| Crystal | Symmetry | System | Theory | Remark | Result | measured |
|---|---|---|---|---|---|---|
| Na4Al3Ge3O12Cl | P-43n | - | r²SCAN shifted to the HSE06 gap | - | energy at which direct absorption first reaches 10 per micrometre 6.91 eV; direct-transition absorption coefficient α(589 nm) 0.00 per μm; maximum theoretical PV efficiency for a 0.5-micrometer-thick absorber (direct absorption only) 0.0 % | - |
| tungsten telluride | #187 | calculated at 600 K | r²SCAN+rVV10 | - | frequency ω at which the normalized cumulative κL reaches 50% 46 cm^-1; frequency ω at which the normalized cumulative κL reaches 90% 80 cm^-1 | - |
| zirconium orthogermanate | #141 | - | DFT-r2SCAN | without LO-TO splitting | highest optical phonon frequency at Γ 909 cm^-1 | ZrGeO4 (I41/a): highest zone-centre phonon 802 cm⁻¹ (powder, Raman spectroscopy) |
| ordered MgS₀.₂Se₀.₈ | #71 | under 4 GPa | PET-OMAD-S (machine-learned potential) | - | lattice thermal conductivity (κxx + κyy + κzz)/3 at room temperature 8.883 W/(m·K); Tr(κL)/3 at room temperature with zero isotopic mass variance 9.113 W/(m·K) | - |
| melt-quenched amorphous Si₀.₅₆Al₀.₃₅Zr₀.₀₉O₁.₀₃N₀.₅₃ | - | - | r²SCAN+rVV10 | a learned potential made the glass | density d 3.12 g/cm³ | - |
| Ba2YGeS5 | Cmc21 | electrons | r²SCAN + SOC | The undoped crystal's own electrons and holes change the coefficient by 10 μV/K or more up to 10²⁰ per cm³ at 300 K, up to 10²¹ at 600 K and up to 10²¹ at 900 K, and the second set's often at heavier doping and lower temperature too. Those values, of which some even have their sign reversed, hang on the overlap, and on giving electrons and holes the same relaxation time. r2SCAN can close a real gap. HSE06 gives these bands no gap | Seebeck coefficient S at T = 600 K and doping concentration 1e+18 cm⁻³ 0 μV K⁻¹; Seebeck coefficient S at T = 600 K and doping concentration 1e+19 cm⁻³ 0 μV K⁻¹; Seebeck coefficient S at T = 600 K and doping concentration 1e+20 cm⁻³ 1 μV K⁻¹; Seebeck coefficient S at T = 600 K and doping concentration 1e+21 cm⁻³ 3 μV K⁻¹ | - |
| O7 P2 W1 | #205 | - | r²SCAN+U | - | largest on-site spin moment (sphere-integrated) 0.96 μB; avg. spin splitting (VBM − 1 eV to VBM) 0.003 eV; average spin splitting in the lowest 1 eV of unoccupied states 0.007 eV; total energy of the lowest non-AM ordering minus that of the lowest AM ordering -0.4 meV per magnetic atom | - |
| AlB₂(101̄2)/Si(100) junction | - | - | r²SCAN+rVV10 | - | shortest film–substrate distance 1.99 Å; interfacial dipole shift 0.27 eV | - |